Task: estimate the r2SCAN result for ordered Ba<sub>0.25</sub>Ca<sub>0.75</sub> [P4/mmm].
Answer: net spin moment 0.00 Bohr magnetons per atom

Q: What does PET-OMAD-S (machine-learned potential) give for MgBeSe<sub>2</sub> [P3m1] (remark: without LO-TO splitting)?
A: The ω<sub>max</sub>(Γ) is 498 cm-1.

Q: What does PBE give for Mn<sub>6</sub>GaSn [P-6m2] (remark: not the ground state)?
A: The average volume per atom is 13.0 Å^3/atom.

Task: estimate the HSE06 result for BaSrNF [R3m].
Answer: computed minimum direct energy gap 2.55 eV

In experiments on KCoO2 (tetragonal, P4/nmm), the density is 3.65 g/cm³ (powder, directly measured, not X-ray density).
Task: estimate the r2SCAN result for KCoO<sub>2</sub> [I-42d].
Answer: ρ 3.70 g/cm³, energy above the lowest-energy combination of other phases 22 meV/atom and cohesive energy E<sub>c</sub> 4.27 eV/atom

Experiment gives BaS3 (P-421m) a band gap of 2.51 eV (nanostructure, diffuse reflectance).
Task: estimate the PBE result for BaS3 [P-421m] (-1% biaxial strain in the (110) plane).
Answer: computed band gap 1.35 eV

Q: What does r2SCAN give for LaPdSn [P-62m]?
A: The energy above the lowest-energy combination of other phases is -46 meV/atom and the density of states at the Fermi energy is 0.24 per eV per atom.

Task: estimate the r2SCAN result for half-Heusler MgCuSb.
Answer: computed band gap 0.00 eV

Experimentally, NaBiO3 (R-3) has a density of 6.5 g/cm³ (given as relative density).
Task: estimate the r2SCAN+rVV10 result for ilmenite sodium metabismuthate [R-3].
Answer: ρ 6.61 g/cm³, energy above the lowest-energy combination of other phases -11 meV/atom and cohesive energy E<sub>c</sub> 3.77 eV/atom

Q: What does r2SCAN give for LaTc<sub>3</sub>Si<sub>2</sub> [P6/mmm] (remark: the magnetic order is undecided)?
A: The net spin moment is 0.33 Bohr magnetons per atom.

Q: What does revPBE give for C15 HfZn2 [Fd-3m] (+1.6% biaxial strain in the (001) plane)?
A: The DOS within ~0.2 eV of E<sub>F</sub> is 1.146 states/eV per atom, the strain energy is 5.067 meV/atom and the average of the two in-plane principal stresses (tension taken as positive) is 2.911 GPa.

Q: What does LDA give for the (010) surface of NaCd [Pmmn] (7.8 Å film)?
A: The electron work function is 2.69 eV.

As measured, Na2S (Fm-3m) at ambient pressure has a volume of 23.39 Å³/atom (diffraction).
Q: What does PBE give for antifluorite sodium monosulfide (at 4 GPa)?
A: The average volume per atom is 21.4 Å^3/atom.

Q: What does r2SCAN+rVV10, averaged at 300 K give for MgMnCl<sub>6</sub> [R3]?
A: The ⟨m<sub>h</sub>*⟩ is 4.78 m_e.

Task: estimate the r2SCAN+rVV10 result for Rb<sub>2</sub>Pt<sub>3</sub>Se<sub>4</sub> [Fmmm].
Answer: maximum n⁷p²/(ρv) for Brillouin scattering 2615.3 10⁻⁹ m² s/kg, pressure derivative of the average refractive index (dn/dP) 64.14 10⁻³ per GPa, maximum stress-optic constant C 51.7 per TPa and largest longitudinal-mode acousto-optic figure of merit 546.5 10⁻¹⁵ s³/kg

Task: estimate the LDA result for NiAs-type magnesium selenide [P6<sub>3</sub>/mmc] (remark: doubtful: it includes the strain energy of another functional's geometry).
Answer: energy relative to the rock-salt phase 9.34 meV/atom

Q: What does r2SCAN+rVV10 give for GeH4 [P212121]?
A: The ρ is 1.98 g/cm³, the energy above the lowest-energy combination of other phases is 104 meV/atom and the cohesive energy E<sub>c</sub> is 2.58 eV/atom.

Task: estimate the LDA result for CdCrO<sub>3</sub>(SO<sub>4</sub>) [P2<sub>1</sub>].
Answer: net spin moment 0.00 Bohr magnetons per atom

Task: estimate the LDA result for KSnBi [P63mc] (remark: without LO-TO splitting).
Answer: ω<sub>max</sub>(Γ) 156 cm-1

Q: What does PBE give for ordered Ge<sub>0.25</sub>Si<sub>0.75</sub> [P3m1]?
A: The average volume per atom is 21.3 Å^3/atom.

Q: What does r2SCAN+U give for Cs<sub>2</sub>CaCrF<sub>6</sub> [I4/mmm]?
A: The average volume per atom is 17.5 Å^3/atom.

Task: estimate the revPBE result for AlBNAs [R3m].
Answer: average volume per atom 12.8 Å^3/atom

Q: What does rev-vdW-DF2 give for Ba2Cu2ThSe5 [C2/m]?
A: The average volume per atom is 26.3 Å^3/atom.

Task: estimate the HSE06 result for KHgAs [P6<sub>3</sub>/mmc].
Answer: net spin moment 0.00 Bohr magnetons per atom

Q: What does r2SCAN give for TiCo<sub>2</sub>Ni [Cmcm]?
A: The K<sub>0</sub> is 183 GPa.

Q: What does a learned potential, on a structure that the potential relaxed and DFT didn't give for Au3S8 [R-3]?
A: The V<sub>MLIP</sub> (MLIP-relaxed geometry, not DFT-relaxed) is 25.37 Å^3/atom, the MLIP formation energy (MLIP-relaxed structure, no DFT relaxation) is 0.193 eV/atom and the ML-potential decomposition energy (negative if stable, structure relaxed by the potential and not by DFT) is 193 meV/atom.

Q: What does r2SCAN give for Zn-doped (10^19 cm⁻³) GaAs alloyed with 6% AlAs and grown at 900 °C with an anion share of 0.66?
A: The log10 of the p-type carrier density in 1/cm³ is 19.00 and the chemical potential excess over saturation is -0.908 eV.

Q: What does r2SCAN+U+rVV10 give for MnGa<sub>2</sub>Cl<sub>8</sub> [C2/m]?
A: The maximum local magnetic moment is 4.50 μ_B, the net magnetization is 0.00 T and the ferromagnetic stabilization energy relative to the lowest competing magnetic order is -1 meV per magnetic atom.

Experiment gives PbWO4 (I41/a) a bulk modulus of 64 GPa (scheelite type, 298 K, K' fixed at 4).
Task: estimate the PBEsol result for scheelite-type PbWO4 [I41/a].
Answer: K<sub>0</sub> 75 GPa

Task: estimate the r2SCAN result for Cs<sub>2</sub>RbBiF<sub>6</sub> [Fm-3m] (-0.8% biaxial strain in the (001) plane).
Answer: strain energy 1.181 meV/atom and average of the two in-plane principal stresses (tension taken as positive) -0.658 GPa

Task: estimate the r2SCAN+rVV10 result for Cu<sub>2</sub>PtTe<sub>2</sub>I<sub>2</sub> [P-3m1].
Answer: ρ 7.39 g/cm³ and cohesive energy E<sub>c</sub> 3.45 eV/atom

Experimentally, Ti3Al (P63/mmc) has a density of 4.2 g/cm³.
Task: estimate the PBE result for α2-trititanium aluminide.
Answer: ρ 4.24 g/cm³, energy above the lowest-energy combination of other phases -48 meV/atom, cohesive energy E<sub>c</sub> 5.10 eV/atom and density of states at the Fermi energy 0.61 per eV per atom